{"formula": "AlTaO4 (aluminium tantalate)", "sg": "Pbcn", "case": "at 300 K", "xc": "r²SCAN", "lattice thermal conductivity (a) [W/(m K)]": 14, "lattice thermal conductivity (b) [W/(m K)]": 6.9, "lattice thermal conductivity (c) [W/(m K)]": 13, "observed": "AlTaO4 (C2/m): thermal conductivity = 3.9 W/(m K) (polycrystal, 94.5% dense, 298 K, laser flash with DSC heat capacity)"}
{"formula": "brownmillerite Sr2ScGaO5", "xc": "r²SCAN", "electronic permittivity": 3.65, "ionic permittivity": 12.0, "refractive index": 1.91, "birefringence": 0.033, "reflectance below the gap": 0.098, "electronic polarisability [Å³ per formula unit]": 14.3}
{"formula": "C20H26N4NiO8", "sg": "P-1", "xc": "r2SCAN+rVV10", "mean Bader charge (N) [e]": -1.01, "mean Bader charge (H) [e]": 0.16, "mean Bader charge (Ni) [e]": 1.06, "mean Bader charge (C) [e]": 0.39, "mean Bader charge (O) [e]": -1.11}
{"formula": "AuScSnSe3", "sg": "Pnma", "xc": "r2SCAN+rVV10", "field gradient Vzz (Sc) [×10²¹ V/m²]": 1.77, "field gradient's asymmetry (Sc)": 0.02, "quadrupole coupling size (Sc) [MHz]": 9.43, "highest NQR line (Sc) [MHz]": 2.02, "field gradient Vzz (Sn) [×10²¹ V/m²]": 13.9, "field gradient's asymmetry (Sn)": 0.59}
{"formula": "BaIn2", "sg": "Imma", "xc": "HSE06 with spin–orbit coupling", "undoped conductivity over relaxation time (a, 300 K) [×10¹⁸ per Ω m s]": 140, "undoped conductivity over relaxation time (a, 600 K) [×10¹⁸ per Ω m s]": 150, "undoped conductivity over relaxation time (a, 900 K) [×10¹⁸ per Ω m s]": 150, "undoped conductivity over relaxation time (b, 300 K) [×10¹⁸ per Ω m s]": 64, "undoped conductivity over relaxation time (b, 600 K) [×10¹⁸ per Ω m s]": 67, "undoped conductivity over relaxation time (b, 900 K) [×10¹⁸ per Ω m s]": 70}
{"formula": "Ge/Si1−xGex (x = 0.71875) heterostructure, coherently strained to (001)-oriented Si0.5Ge0.5", "xc": "HSE06 with spin–orbit coupling", "electron barrier from the first layer into the second [eV]": -0.105, "hole barrier from the first layer into the second [eV]": 0.295, "calculated first layer's gap [eV]": 0.681, "calculated second layer's gap [eV]": 0.870}
{"formula": "La2(SeO3)3", "sg": "Pnma", "case": "Zr on La's site", "xc": "HSE", "transition level above valence band (+1/-1) [eV]": 2.91, "transition level below conduction band (+1/-1) [eV]": 2.14, "transition level above valence band (-1/-3) [eV]": 3.93, "transition level below conduction band (-1/-3) [eV]": 1.12}
{"formula": "ordered La2Se1.5S1.5", "sg": "P-1", "case": "2 + 2 superlattice", "xc": "HSE", "median energy of the optical transitions [eV]": 5.588}
{"formula": "Sr3ZnNb2O9 (strontium zinc niobate)", "sg": "P-3m1", "case": "(10-11) facet, terminated by half a layer of ZnO2, with SrO beneath, from the bulk band edges", "xc": "r²SCAN", "surface ionization energy [eV]": 5.90}
{"formula": "CsRb2PdCl5", "sg": "P4/mbm", "xc": "r2SCAN+rVV10", "formation energy [eV/atom]": -1.82}
{"formula": "V3W4C2N5", "sg": "P3m1", "xc": "PBEsol+DMFT", "largest lasting moment of a d shell in the paramagnet [μB]": 0.168, "largest instantaneous moment of a d shell [μB]": 1.721}
{"formula": "wurtzite aluminium nitride", "sg": "P63mc", "case": "ruthenium interstitial", "xc": "r2SCAN with HSE06 band edges", "transition level above valence band (+3/+2) [eV]": 0.72, "transition level below conduction band (+3/+2) [eV]": 4.88, "transition level above valence band (+2/+1) [eV]": 3.52, "transition level below conduction band (+2/+1) [eV]": 2.07, "transition level above valence band (-1/-2) [eV]": 4.97, "transition level below conduction band (-1/-2) [eV]": 0.63}
{"formula": "ordered W0.5Mo0.5", "sg": "Fd-3m", "case": "isolated Si solute atom", "xc": "r²SCAN", "remark": "it replaces W", "heat of solution at saturation [eV]": 1.23, "change of volume [Å³ per solute atom]": -3.6}
{"formula": "amorphous Si55La26Zr19 oxynitride with 35% N", "xc": "r2SCAN+rVV10", "remark": "a learned potential made the glass; this method failed its lab check; its conductivities tend to be low", "Allen-Feldman thermal conductivity at 300 K [W/(m K)]": 0.711, "thermal diffusivity at 300 K [mm²/s]": 0.351}
{"formula": "YInTe2", "sg": "R3m", "xc": "r2SCAN+rVV10", "energy above hull [meV/atom]": 43, "cohesive energy [eV/atom]": 4.12, "density [g/cm³]": 5.66, "formation energy with spin-orbit coupling [eV/atom]": -1.110}
{"formula": "LaRhC2", "sg": "Cc", "xc": "r²SCAN", "sunlight absorbed by an opaque piece [%]": 57, "daylight through a 10 nm film [%]": 28, "width of hyperbolic range [eV]": 0.00, "mean interband ε2 from 800 to 2500 nm": 6.9}
{"formula": "CsGeO6Cl", "sg": "P312", "case": "-0.8% uniaxial strain along [11-20]", "xc": "r²SCAN", "remark": "doubtful", "hole mass (harmonic mean over directions) [m_e]": 5.404}
{"formula": "Ca2MnIr4Ga3", "sg": "P-4m2", "xc": "r²SCAN", "volume [Å³/atom]": 18.1}
{"formula": "Zr3Rh2Ga4", "sg": "P-6", "xc": "r²SCAN", "field gradient Vzz (Zr) [×10²¹ V/m²]": -2.30, "field gradient's asymmetry (Zr)": 0.56, "quadrupole coupling size (Zr) [MHz]": 9.78, "highest NQR line (Zr) [MHz]": 2.78}
{"formula": "Mg4IrRhGe2", "sg": "P-6m2", "xc": "r2SCAN+SOC", "volume [Å³/atom]": 17.3}
{"formula": "tetragonal HfSiS (001)/monoclinic Al2O3 (100) interface", "xc": "r2SCAN+rVV10", "remark": "this method failed a lab check: work of separation", "work of separation [J/m²]": 0.33}
{"formula": "KVCl3", "sg": "P63/mmc", "xc": "r2SCAN+U+rVV10", "largest spin moment within a sphere [μB]": 2.42, "best other order less best altermagnet [meV per magnetic atom]": -0.8}
{"formula": "ferroelectric LN", "sg": "R3c", "xc": "r²SCAN", "remark": "doubtful", "electron effective mass [m_e]": 1.11}
{"formula": "FePt8", "sg": "I4/mmm", "xc": "r²SCAN", "magnetisation [T]": 0.51, "spin polarisation at Fermi level [%]": 4}
{"formula": "CuCo4InSe8", "sg": "F-43m", "xc": "r²SCAN", "bulk over shear modulus": 2.12, "longitudinal sound speed [km/s]": 4.82, "transverse sound speed [km/s]": 2.59, "mean sound speed [km/s]": 2.89, "Debye temperature [K]": 323, "minimum lattice thermal conductivity [W/(m K)]": 0.78}
{"formula": "MgAuSb", "sg": "F-43m", "case": "-1% biaxial strain in the (001) plane", "xc": "HSEsol", "volume [Å³/atom]": 21.8}
{"formula": "AcBi3S6", "sg": "P21/m", "case": "bismuth on the actinium site, in the growth that favours it most", "xc": "r2SCAN+rVV10 with HSE06 band edges", "remark": "further charges may be stable", "formation energy with Fermi level in mid gap [eV]": 0.14}
{"formula": "GaMoF6", "sg": "R-3", "xc": "r2SCAN+U", "energy above hull [meV/atom]": 0.0, "density [g/cm³]": 4.56}
{"formula": "ScS (scandium monosulphide)", "sg": "P63/mmc", "case": "(20-21) facet", "xc": "r2SCAN+rVV10", "surface energy [J/m2]": 1.29}
{"formula": "breathing pyrochlore CuGaCr4S8", "case": "at 300 K", "xc": "r²SCAN", "cubic forces at classical thermal displacements percent of harmonic": 16, "four phonon percent of heat carrying phonons scattering": 6, "tunnelling percent of conductivity": 1}
{"formula": "K2Ni3S4", "sg": "Fddd", "case": "at 300 K", "xc": "r²SCAN", "lattice thermal conductivity within one 100 nm grain (a) [W/(m K)]": 2.7, "lattice thermal conductivity within one 100 nm grain (b) [W/(m K)]": 2.9, "lattice thermal conductivity within one 100 nm grain (c) [W/(m K)]": 0.34}
{"formula": "Hf7Co2Bi2", "sg": "Imm2", "xc": "r²SCAN", "permittivity at 633 nm (ε1)": 4.8, "permittivity at 633 nm (ε2)": 17}